Simulation summary

tetragonal Sn2Pd9Cr (P4/mmm, #123) by r2SCAN => normalized volume derivative of the magnetic moment, (V/M)(dM/dV) 0.69, bulk modulus 166 GPa
hexagonal KGe3TaO9 (P-6c2, #188) by r2SCAN => no 1.705, refractive index for polarisation parallel to the c-axis 1.790
tetragonal La5NaSe8 (I-4, #82) by HSE06 => theoretical electronic band gap 2.40 eV
ScIr5Ga4 (P4/mmm) by r2SCAN => stiffness matrix element C11 378 GPa, stiffness matrix element C12 126 GPa, stiffness matrix element C13 181 GPa, stiffness matrix element C33 320 GPa, stiffness matrix element C44 81.5 GPa, stiffness matrix element C66 87.8 GPa
tetragonal InZnY4 (P4/mmm, #123) by r2SCAN => stiffness matrix element C11 92.5 GPa, stiffness matrix element C12 27.0 GPa, stiffness matrix element C13 40.8 GPa, stiffness matrix element C33 72.9 GPa, stiffness matrix element C44 48.9 GPa, stiffness matrix element C66 38.5 GPa
tetragonal IrMgLa2Ca (P4/mmm, #123) by r2SCAN => ε2^inter(0.5 eV) 49, ε2^inter(0.75 eV) 38, ε2^inter(1 eV) 30, ε2^inter(1.25 eV) 26, ε2^inter(1.5 eV) 17, ε2^inter(2 eV) 15
rhombohedral ZnRh4Zr2Mg (R-3m, #166) by r2SCAN => G 70.1 GPa, Young's modulus E 186 GPa, Poisson's ratio 0.32, theoretical density 9.03 g/cm³, bulk modulus 175 GPa, universal anisotropy index A^U 0.12
Ca2PO3N (Pnma) by r2SCAN => mh* along b 0.83 m_e, mh* (∥ c) 1.1 m_e, mh* along a 11 m_e
CaCdO2 (P4/nmm) by HSE06 (remark: doubtful: it includes the strain energy of another functional's geometry) => ΔHf -2.03 eV/atom
Y4GeSeS2 (P2/m) by r2SCAN => interband ε2 averaged over 800–2500 nm 7.1
tetragonal GaTa5B2 (I4/mcm, #140) by r2SCAN => ΔHf -0.57 eV/atom
tetragonal Ir6MnMo (P4/mmm, #123) by r2SCAN => magnetization 0.37 T, electron spin polarisation at εF 33 %
orthorhombic Mg2AsN3 (Cmc21, #36) by PBEsol => theoretical electronic band gap 2.57 eV
cubic TiNi2O4 (Fd-3m, #227) by r2SCAN+U => K0 196 GPa
MnTi(BO3)2 (R-3) by r2SCAN+U => high-frequency edge of the phonon DOS 1372 cm^-1, ωLO,max at Γ 1372 cm^-1, first moment of the normalized phonon density of states 532 cm^-1, Debye temperature ΘD based on the mean phonon frequency ⟨ω⟩ 1021 K, largest gap in the phonon spectrum 241 cm^-1, ZPVE 98.9 meV/atom
Ta3RuB7 (Cmcm) by r2SCAN => Drude plasma frequency 4.05 eV, √⟨v_F²⟩ 5.32 ×10⁵ m/s, ρ0 × λ 17.1 ×10⁻¹⁶ Ω m², plasma frequency along the direction where it is lowest 3.72 eV, maximum plasma frequency 4.41 eV, ρ × λ (best axis) 14.6 ×10⁻¹⁶ Ω m²
YbPt (Pm-3m), -1.2% biaxial strain in the (111) plane by r2SCAN (remark: doubtful) => volume per atom 20.1 Å3/atom; vs experiment: unstrained YbPt (Pnma): volume 20.63 Å³/atom (diffraction)
MgV2Br6 (C2/m) by r2SCAN+U+rVV10 => Vzz(Mg) 0.113 ×10²¹ V/m², EFG asymmetry (Mg) 0.19, Mg quadrupolar coupling constant CQ (absolute value) 0.544 MHz, frequency of the uppermost Mg NQR line 0.162 MHz, Vzz(V) 0.157 ×10²¹ V/m², EFG asymmetry (V) 0.84
Yb2(C3H2O6)3·6H2O (R32) by r2SCAN+rVV10 => magnetization 0.044 T
tetragonal Zn5OTe4 (I-4, #82) by SevenNet-0 (machine-learned potential) => K0 56 GPa
Na3AlF6 (P21/c) by r2SCAN => vibrational contribution to the free energy at 50 K 54 meV/atom, vibrational contribution to the free energy at 100 K 52 meV/atom, vibrational contribution to the free energy at 200 K 40 meV/atom, vibrational contribution to the free energy at 298 K 20 meV/atom, vibrational contribution to the free energy at 600 K -79 meV/atom, vibrational contribution to the free energy at 1000 K -268 meV/atom
tetragonal AlCa12Sr3 (P4/mmm, #123) by r2SCAN => lightness (L*) 88, CIELAB red-green coordinate a* -3, b* (CIELAB color) 14, CIELAB chroma 14
CdHg5STe5 (Cm), neutral Te vacancy (site 3 of 5), 36-atom cell, from the pure elements by HSE06 (remark: doubtful: it includes the strain energy of another functional's geometry) => defect formation enthalpy ΔHf 1.65 eV
monoclinic Mg3Ba2H10 (C2/m, #12), electrons as charge carriers by r2SCAN + SOC => Seebeck coefficient at 600 K and a carrier concentration of 1e+18 cm⁻³ -589 μV K⁻¹, Seebeck coefficient at 600 K and a carrier concentration of 1e+19 cm⁻³ -391 μV K⁻¹, Seebeck coefficient at 600 K and a carrier concentration of 1e+20 cm⁻³ -201 μV K⁻¹, Seebeck coefficient at 600 K and a carrier concentration of 1e+21 cm⁻³ -61 μV K⁻¹
triclinic Rh2ZnCuLa4O12 (P-1, #2) by r2SCAN+U => μ_Cu 0.68 μB
monoclinic C5H8BrCuF2NO2 (P21/m, #11) by r2SCAN+rVV10 => 2p orbital population per N atom (occupied states) 3.6, VBM-referenced center of mass of the occupied N 2p partial DOS -4.83 eV, 1s orbital population per H atom (occupied states) 0.5, VBM-referenced center of mass of the occupied H 1s partial DOS -6.40 eV, 3d orbital population per Cu atom (occupied states) 9.2, VBM-referenced center of mass of the occupied Cu 3d partial DOS -1.64 eV
trigonal BiLa2H2I (P-3m1, #164) by r2SCAN + SOC => split-off energy Δso 1.31 eV, spin splitting ΔEVB 0.00 meV, k-linear spin-splitting coefficient of the valence band 0.00 eV Å, conduction-band spin splitting 0.00 meV, spin-splitting strength α in the conduction band 0.00 eV Å
MoAu3 (R-3m) by PBEsol => volume per atom 16.5 Å3/atom
monoclinic FeMnLa2O6 (C2/m, #12) by r2SCAN+U => electron effective mass m* 2.00 m_e
orthorhombic VLaO3 by PBEsol+DMFT (remark: not the ground state) => highest long-lived on-site d-electron moment in the paramagnetic (PM) phase 1.901 μB, largest instantaneous d-electron local moment 2.128 μB
rhombohedral Sc3CuO6 (R3, #146) by r2SCAN => K0 182 GPa
rhombohedral Au2InSb (R-3m, #166) by HSE12s => electronic density of states near the Fermi level (within about 0.2 eV) 0.392 states/eV per atom, average electron speed at the Fermi level 12.19 10⁵ m/s